First-principles data

Mg in an interstitial position (Mg$_\text{i}$) in wurtzite gallium nitride was studied in HSE06 hybrid DFT (remark: further charges may be stable), where its (2+/+) level relative to the valence band maximum equals 3.09 eV, its (2+/+) level's depth below the conduction band minimum equals 0.11 eV and its (+/0) level's depth below the conduction band minimum equals 0.03 eV. Within MACE-MPA-0 (machine-learned potential), ZrNi2Al in P63/mmc is found to have a minimum optical phonon frequency ω$_{min}$ at the Γ point (imaginary modes negative) of 112.7 cm^-1. Within HSE06 with spin–orbit coupling, electrons in MgHgSn2P4 in I-4 is found to have a maximum S²σ/τ at 300 K for abs(S) ≥ 100 μV/K of 1.3 ×10¹⁰ W/(m K² s) and a maximum S²σ/τ at 600 K for abs(S) ≥ 100 μV/K of 3.5 ×10¹⁰ W/(m K² s). Within r2SCAN shifted to the HSE06 gap, monoclinic Mg$_{2}$NbNi$_{3}$Sb$_{3}$ in Cc is found to have a RI (long-wavelength limit) of 4.51, an ε$_{∞}$ of 20.4, an optical constant n at 589 nm of 4.40, a Δn(λ → ∞) of 0.028, a birefringence at a wavelength of 589 nm of 0.552 and a direct-transition absorption onset at α = 1 × 10⁴ cm⁻¹ of 1.11 eV. P-type conduction in orthorhombic Ca(SCN)$_{2}$·2H$_{2}$O in Pnma was studied in r2SCAN with spin–orbit coupling, where its Seebeck coefficient S at T = 900 K and doping concentration 1e+18 cm⁻³ equals 799 uV/K, its Seebeck coefficient S at T = 900 K and doping concentration 1e+19 cm⁻³ equals 600 uV/K, its Seebeck coefficient S at T = 900 K and doping concentration 1e+20 cm⁻³ equals 402 uV/K and its Seebeck coefficient S at T = 900 K and doping concentration 1e+21 cm⁻³ equals 203 uV/K. Ni4Pt4Cu in I4/mmm (-1.5% biaxial strain in the (110) plane) was studied in MACE-MPA-0 (machine-learned potential), where its cell volume per atom equals 13 Å³ per atom. Within r2SCAN+rVV10, triclinic TlInP$_{2}$Se$_{6}$ in P$\bar{1}$ is found to have a shear modulus of 12.7 GPa, a Young's modulus of 32.0 GPa, a Poisson's ratio σ of 0.26, a crystal density of 5.33 g/cm^3, a modulus of hydrostatic compression of 20.4 GPa and an A^U of 1.8. Within r2SCAN meta-GGA, trigonal Cd$_{3}$Zn$_{3}$S$_{4}$Se$_{2}$ in P3m1 is found to have a cell volume per atom of 24 Å³ per atom. Within r2SCAN meta-GGA, monoclinic TaNb$_{3}$Mo in Cm is found to have a N(E$_{F}$) of 1.07 per eV per atom. Pm-3m ScPt3(111) on Fm-3m HfO2(111) was studied in r2SCAN+rVV10, where its minimum interfacial distance equals 2.00 Å and its dipole potential step across the interface equals 0.74 eV. cubic Ni$_{6}$BSn$_{2}$ in Fm$\bar{3}$m was studied in GAM (remark: without LO-TO splitting), where its highest-frequency Γ mode without LO–TO splitting equals 699 cm^-1. Within r2SCAN with HSE06 band edges, a native Zr interstitial (Zr$_\text{i}$) in monoclinic ZrSi$_{2}$O$_{6}$ in C2/c is found to have a no. of unpaired e⁻ (charge +4) of 0.00, a no. of unpaired e⁻ (charge +3) of 1, a no. of unpaired e⁻ (charge +2) of 2, a no. of unpaired e⁻ (charge +1) of 3, a no. of unpaired e⁻ (charge 0) of 2 and a no. of unpaired e⁻ (charge -1) of 1. 4H-SiC in P63mc (at 5 GPa) was studied in PET-OMAD-S (machine-learned potential), where its C44 equals 149.6 GPa, its ν$_{H}$ equals 0.193, its v$_{L}$ (polycrystal) equals 11.99 km s⁻¹, its transverse acoustic velocity v$_{T}$ in polycrystalline form equals 7.396 km s⁻¹ and its elastic-constant Debye temperature T$_{D}$ equals 1123 K. As measured, SiC (4H, P63mc) at ambient pressure has a Poisson's ratio of 0.14 (single crystal, 298 K), a longitudinal speed of sound of 13.5 km/s and a Debye temperature of 1300 K (300 K). As measured, SiC (hexagonal (4H, 6H), P63mc) at ambient pressure has a C44 of 169 GPa (single crystal, one value given for both 4H and 6H). As measured, SiC (phase not stated) at ambient pressure has a transverse speed of sound of 7640 m/s (ceramic, density 3.1 g/cm3, acoustic microscopy pulse echo). VO2 in Imm2 was studied in r2SCAN+U shifted to the HSE06 gap, where its calculated absorption threshold measured from the band-gap energy equals 0.05 eV, its direct-transition absorption onset at α = 10 × 10⁴ cm⁻¹ equals 1.96 eV and its theoretical maximum power conversion efficiency of a 0.5 μm thick solar cell from direct absorption equals 27.5 %. Within r2SCAN+D3(BJ), TaSe2 in R-3m (on the lattice of TaS2) is found to have a K$_{0}$ of 92 GPa. In experiments on unstrained TaSe2 (phase not stated), the bulk modulus is 44 GPa. Within r2SCAN+U+rVV10, trigonal vanadium(II) bromide in P$\bar{3}$m1 is found to have a K/μ of 1.75, a longitudinal speed of sound of 3.00 km s⁻¹, a shear-wave speed c$_{s}$ of 1.71 km s⁻¹, a mean sound speed of 1.90 km s⁻¹, a Debye temperature θ$_{D}$ of 192 K and a minimum phonon thermal conductivity of 0.41 W/m·K. A native Hf interstitial (Hf$_\text{i}$) in rutile hafnia (at the allowed chemical potentials that minimize its formation energy) was studied in r2SCAN with HSE06 band edges (remark: further charges may be stable), where its formation energy with the Fermi level at midgap equals -1.10 eV. Within r2SCAN meta-GGA, Sr2MgPd2Zn in Ibam is found to have an ε$_{2}$ at 0.5 eV excluding the intraband (Drude) term of 69, an ε$_{2}$ at 0.75 eV excluding the intraband (Drude) term of 37, an ε$_{2}$ at 1 eV excluding the intraband (Drude) term of 34, an ε$_{2}$ at 1.25 eV excluding the intraband (Drude) term of 34, an ε$_{2}$ at 1.5 eV excluding the intraband (Drude) term of 23 and an ε$_{2}$ at 2 eV excluding the intraband (Drude) term of 9.4. rhombohedral Sn$_{3}$TeSe$_{5}$ in R3 (lattice parameters set to Pt$_{3}$TeSe$_{5}$ values) was studied in MGGAC, where its calculated band gap equals 0.0 eV. tetragonal Ba$_{2}$ZrO$_{4}$(001) with an orthorhombic Ag$_{2}$SeO$_{4}$(001) overlayer was studied in r2SCAN+rVV10 with HSE06 band edges, where its valence-band offset (Ag$_{2}$SeO$_{4}$ minus Ba$_{2}$ZrO$_{4}$) equals -0.929 eV and its conduction-band offset (Ag$_{2}$SeO$_{4}$ minus Ba$_{2}$ZrO$_{4}$) equals -3.50 eV. Within r2SCAN+rVV10, monoclinic Cs$_{2}$UO$_{2}$Se$_{2}$ in C2/m (temperature: 600 K) is found to have a frequency at which the normalised accumulated lattice thermal conductivity reaches 50% of 33 cm^-1 and a frequency at which the normalised accumulated lattice thermal conductivity reaches 90% of 155 cm^-1. Within r2SCAN meta-GGA, Ti3Al in P63/mmc is found to have a ρ(300 K) of 51 uOhm cm. Measurements on it find a resistivity of 118 μΩ cm (295 K). Within r2SCAN+rVV10, triclinic CrPSe$_{4}$ in P$\bar{1}$ is found to have an average net Bader charge per Cr atom of 1.25 e, an average net Bader charge per P atom of 0.52 e and an average net Bader charge per Se atom of -0.44 e. Within r2SCAN meta-GGA, tetragonal YTa$_{2}$Si$_{2}$ in I4/mmm is found to have a ρλ along the worst axis of 34.7 ×10⁻¹⁶ Ω m².